DFT results

Within vdW-DF-C09, zinc-blende ZnTe is found to have a harmonic mean of the directional hole effective masses of 0.183 mₑ. Experiment gives it a hole mass of 0.6 m_e (zincblende).

trigonal CaZn2P2 (space group P-3m1) (-0.75% (11-20) biaxial strain) was studied in PBEsol, where its minimum optical phonon frequency ω_min at the Γ point (imaginary modes negative) equals 93.20 cm-1.

Within PBE, fluorite-type LuH2 (space group Fm-3m) is found to have a mean atomic volume of 10.5 Å³ per atom. Experimentally, it has a volume of 10.62 Å³/atom (diffraction).

CrB-type ScGa was studied in r2SCAN, where its magnetization M equals 0.10 μ_B/atom.